First-principles data

Zr7Te5 (C2/m) / r2SCAN+rVV10 / formation energy from the elements -0.9 eV atom⁻¹
NaZnSiO₃(OH) (P2₁2₁2₁) / hybrid DFT (HSE06) / calculated energy gap 5.4 eV
Li4PbO4 (Cmcm) / an optimally tuned hybrid with spin-orbit coupling / calculated energy gap 3.8 eV
m-ZrO<sub>2</sub> / DFT (r2SCAN) / crystal density 5.78 g/cm³ / formation energy with respect to competing phases -364 meV/atom / cohesive energy 7.53 eV atom⁻¹ [lab value: density = 5.82 g/cm³ (monoclinic), cohesive energy = 7.63 eV per atom (monoclinic, atomization enthalpy at 298 K, thermochemical cycle)]
CsRb(N<sub>3</sub>)<sub>2</sub> (P4/m, No. 83) / DFT (r2SCAN) / bulk modulus B<sub>0</sub> 19 GPa
SrHgO<sub>2</sub> (R-3m, No. 166), +0.75% equibiaxial strain in (0001) / DFT (PBEsol) / elastic constant C<sub>33</sub> 185.7 GPa / elastic constant C<sub>44</sub> 5.85 GPa / energy difference ΔE with respect to the unstrained lattice 0.522 meV/atom / avg. in-plane stress (+ = tension) 0.632 GPa / ν<sub>H</sub> 0.380
zinc-blende GaAs (F-43m, No. 216) / DFT (r2SCAN) / r2SCAN electronic dielectric constant 11.76 [lab value: electronic permittivity = 10.6 (zincblende, 300 K)]
RbNaSiO<sub>3</sub> (Pc, No. 7) / DFT (r2SCAN) / magnetic moment per atom 0.0 μB/atom
MgHgIn (P4mm, No. 99) / DFT (r2SCAN) / crystal density 8.28 g/cm³ / cohesive energy 1.64 eV atom⁻¹ / D(E<sub>F</sub>) 0.36 per eV per atom
TaNbCN (P3m1) / MACE-MPA-0 (machine-learned potential) / wavenumber of the lowest-lying optical phonon at the Brillouin zone centre (negative if imaginary) 106.2 cm^-1
ZnO (F-43m, No. 216) / PET-OMAD-S+D3(BJ) (machine-learned potential) / mean κ<sub>lat</sub> (T = 300 K) 49.30 W m⁻¹ K⁻¹ / average lattice thermal conductivity of the isotopically pure crystal at 300 K 55.06 W m⁻¹ K⁻¹ [lab value: ZnO (wurtzite, P63mc): thermal conductivity = 0.54 W/(cm K) (300 K)]
gamma-TiAl (P4/mmm, No. 123) / DFT (PBEsol) / DOS within ~0.4 eV of E<sub>F</sub> 0.878 states/eV per atom / ħω_p (directional average) 4.914 eV / unscreened plasma energy in the basal plane 5.083 eV / Drude plasma energy ħω_p along the c axis 4.559 eV / mean ρ<sub>0</sub> × λ over crystal directions 8.675 10⁻¹⁶ Ω m² / ab-plane ρ × λ 8.088 10⁻¹⁶ Ω m²
β-BaCu<sub>2</sub>S<sub>2</sub> / DFT-LDA (remark: doubtful) / hole conductivity effective mass (directional harmonic mean) 0.325 m0
Li2GeBr4 (Fmm2) / DFT (r2SCAN) / formation energy from the elements -1.2 eV atom⁻¹
layered LiRhO<sub>2</sub> (R-3m, No. 166) / DFT (PBEsol) / elastic constant C<sub>33</sub> 163.8 GPa / elastic constant C<sub>44</sub> 35.35 GPa / ν<sub>H</sub> 0.328 / speed of sound (longitudinal, polycrystalline) 5.629 km s⁻¹ / speed of sound (shear waves, polycrystal) 2.849 km s⁻¹ / Debye temperature from elastic constants 452.0 K
ScPb<sub>3</sub>Se<sub>4</sub> (Pm-3m, No. 221) / revPBE (remark: doubtful: it includes the strain energy of another functional's geometry) / formation energy referenced to the Fm-3m phases of ScSe and PbSe 142.5 meV/atom
MoC (P6<sub>3</sub>/mmc, No. 194), (10-10) surface plane, 10.0 Å thick film / DFT (PBEsol) / DOS within ~0.2 eV of E<sub>F</sub> 0.406 states/eV per atom
Co<sub>3</sub>Pt<sub>3</sub>Fe<sub>2</sub> (R3m, No. 160) / EAM (force field) / shear modulus (VRH average) 56.97 GPa / Hill Young's modulus E<sub>H</sub> 155.2 GPa / elastic constant C<sub>11</sub> 287.9 GPa / elastic constant C<sub>12</sub> 153.0 GPa / elastic constant C<sub>13</sub> 128.0 GPa / elastic constant C<sub>33</sub> 289.0 GPa
Ti<sub>3</sub>SnB<sub>4</sub> (P-6m2, No. 187) / DFT (r2SCAN) / formation energy from the elements -0.9 eV atom⁻¹
KNa<sub>2</sub>AgO<sub>2</sub> (Pnnm, No. 58), temperature: 300 / Boltzmann equation in PET-MAD, on a structure that the potential relaxed and DFT didn't / isotropic average of the lattice thermal conductivity κ<sub>l</sub> at 300 K from MLP-based BTE calculations 2.55 W m⁻¹ K⁻¹ / largest principal value of the lattice thermal conductivity tensor at 300 K (machine learning interatomic potential, phonon BTE) 2.98 W m⁻¹ K⁻¹ / lattice thermal conductivity along the least conductive direction at 300 K (BTE, machine-learned potential) 2.03 W m⁻¹ K⁻¹ / anisotropy factor κ<sub>lat</sub>(max)/κ<sub>lat</sub>(min) at T = 300 K from the BTE with MLIP force constants 1.47 / MLIP-BTE average κ<sub>lat</sub> at 300 K with no isotope scattering 2.56 W m⁻¹ K⁻¹ / phonon ⟨Γ/ω⟩ at 300 K (MLIP, BTE) 3.3 %
Mn2Sc7S10 (C2/m) / DFT (r2SCAN) / maximum local magnetic moment 4.20 Bohr magnetons / volume magnetization μ<sub>0M</sub> 0.00 T / spin polarization ratio at the Fermi energy (absolute value) 0.0 % / energy change from FM to the most stable non-FM ordering -8 meV per magnetic atom
cubic BAs (F-43m), +1.5% biaxial strain in the (001) plane / PBE+D3(BJ) / hole conductivity effective mass (directional harmonic mean) 0.225 m0 / energy difference ΔE with respect to the unstrained lattice 5.708 meV/atom / avg. in-plane stress (+ = tension) 4.367 GPa
cubic NbC, under an applied pressure of 2 GPa / MEAM (force field) / volume per atom 12 A^3/atom [lab value: NbC (Fm-3m) at ambient pressure: volume = 11.16 Å³/atom (diffraction)]
rhombohedral Sb, +1% [1-100] uniaxial strain, lateral dimensions fixed / DFT (PBEsol) / energy difference ΔE with respect to the unstrained lattice 0.874 meV/atom / σ (uniaxial, tension positive) 0.951 GPa